Computed values

At the PBEsol level, antifluorite Li₂Se (Fm3̄m, #225) (biaxial ε∥ = +0.5%, (001) plane) shows an incompressibility of 34 GPa.

At the r2SCAN+rVV10 level, hexagonal Ti₂LaBaS₆ (P6̄m2, #187) shows a crystallographic density Dx of 4.42 g/cc, a ΔE vs. competing phases of 76 meV per atom, an E_coh of 5.44 eV per atom and an electronic density of states at the Fermi level N(EF) of 0.12 per eV per atom.

At the r2SCAN+rVV10 level, Ta4NiSi (P4/mcc) shows a net magnetization of 0.0 μB per atom.

According to r2SCAN, rhombohedral Fe₂SrNaO₆ (R3, #146) has a V/N of 12 Å³ per atom.

At the r2SCAN+rVV10 level, Ge on the Al site (GeAl) in rhombohedral ordered MgGa₀.₅Al₁.₅O₄ (R3̄m, #166) (site fraction 1/6) shows an energy of substitution of 6.5 eV.

At the WC level, Al on the Ge site (AlGe) in a sheet of ordered Sn₀.₅Ge₀.₅S₀.₅Se₁.₅ (Al doping level: 16.7%) (remark: doubtful) shows an E_vac − EF of 6.0 eV.

At the r2SCAN+D3(BJ) level, a sheet of α-HgI2 (P42/nmc) (1 layer) shows a cleavage energy of 0.2 J m-2.

According to r2SCAN+U, orthorhombic FeKO₂ (P2₁2₁2₁, #19) has a maximum atomic magnetic moment μ_max of 3.67 μ_B, a μ0M of 0.00 T and an energy of the lowest non-ferromagnetic order relative to the ferromagnetic state of -329 meV per magnetic atom. Measurements on FeKO2 (Pbca) find an ordered moment of 3.91 μB (for Fe).